Simulation summary

| compound | symmetry | method | result |
|---|---|---|---|
| orthorhombic ZnBaOS | Cmcm, No. 63 | a hybrid's calculation of manganese's light (HSE06 ΔSCF on r2SCAN+U's structure, scaled to measurement) | Mn²⁺ emission energy 1.84 eV |
| orthorhombic Ni4Se3S | Pmn2_1, No. 31 | HSE06 | theoretical VBM–CBM gap 0.00 eV |